| formula | space group | case | theory | remark | theoretical band gap E_g [eV] | observed |
|---|---|---|---|---|---|---|
| orthorhombic NbCuTl₂S₄ | Fddd | - | r²SCAN+rVV10 | - | 1.75 | - |
| zinc-blende GaSb | F4̄3m | - | r²SCAN, corrected for spin-orbit coupling | - | 0.20 | band gap = 0.7 eV (ZnS type, 298 K) |
| tetragonal LiBrF₄ | P4/nmm | - | HSE06 | - | 4.78 | - |
| cubic Al₄HfSc | F4̄3m | - | r2SCAN | - | 0.00 | - |
| trigonal Rh₂CrO₆ | P3̄1m | - | r2SCAN | - | 0.00 | - |
| orthorhombic InScLaN₃ | Imm2 | - | HSE06 | - | 1.10 | - |
| tetragonal Ba₅As₂OSe | P4/mmm | on the lattice of Ba5Sb2OSe | HSE06 | - | 1.32 | - |
| tetragonal GaCuPd₆ | P4/mmm | - | r2SCAN | - | 0.00 | - |
| orthorhombic In₄AgCuAu₂Te₈ | Amm2 | +3% biaxial strain in the (001) plane, other dimensions held | HSE06 | - | 0.18 | - |
| monoclinic C₈H₈BrNO₂ | P2₁ | - | r²SCAN+rVV10 | - | 2.60 | - |
| Sn3ZrSSe7 | Cm | - | GW (G0W0 from r²SCAN) | - | 0.65 | - |
| CsTi(C2O4)2·5H2O | P21/m | - | HSE06 | - | 3.04 | - |
| MgZnGa2Al2O8 | Imm2 | - | WC | - | 3.40 | - |
| tetragonal AlTi₄ | I4/m | - | PBEsol+SOC | - | 0.00 | - |
| trigonal Mo₂WO₈ | P3̄m1 | - | HSE06 | - | 0.00 | - |
| Ca(NH3)2(BH4)2 | Pbcn | - | HSE06 | - | 7.17 | - |
| monoclinic Cr₂Cu₂Sr₂TeS₅ | Pm | on the lattice of Ba2Cu2Cr2TeS5 | SCAN+rVV10 | - | 0.44 | - |
| cubic U₃CaRb₄S₁₂ | Im3̄m | - | HSE06 | - | 1.27 | - |
| cubic Dy₂O₃ | Ia3̄ | on the r2SCAN structure | CAM-B3LYP | 4f levels left out | 8.60 | band gap = 4.9 eV (optical edge) |
| BaSrMgP2 | Cmc21 | - | HSE06 | - | 1.80 | - |
| rhombohedral ZnNa₂O₂ | R3̄m | on the lattice of Na2NiO2 | HSE06 | doubtful: it relaxed to a cell whose proportions differ from the given one's by over 8% | 0.47 | - |
| trigonal La₂CF₂ | P3̄m1 | - | HSE06 | - | 1.59 | - |
| Cd₀.₅Mg₀.₅Se | P6₃mc | statistically disordered mixed crystal | HSE06 | - | 2.52 | - |
| monoclinic FeSeBr₇ | Pc | - | HSE06 | - | 2.75 | - |
| hexagonal Al₆TiHf | P6̄m2 | - | LDA (VWN) | - | 0.00 | - |
| Li2TlGaO4 | I-42m | - | HSE06 | - | 2.59 | - |
| tetragonal CaGeTe₂ | P4/mmm | - | GLLB-SC | doubtful | 1.32 | - |
| In2O3 | R-3m | - | HSE06 | - | 2.42 | In2O3 (Ia-3): band gap = 2.6 eV (298 K, indirect) |
| rhombohedral ScLaAsTe | R3m | - | PBEsol | - | 0.00 | - |
| PbSe | P4/nmm | - | HSE06 | - | 0.65 | PbSe (Fm-3m): band gap = 0.27 eV (approximate) |
| tetragonal Zn₂MgO₃ | I4̄m2 | -1.5% biaxial strain in the (110) plane | BLYP | - | 1.65 | Zn2MgO3 (alloy, P63mc): band gap = 3.99 eV (film, optical transmission) |
| monoclinic MoWSiGe₃ | Cm | +0.5% uniaxial strain along [100] | HSE06 | - | 0.00 | - |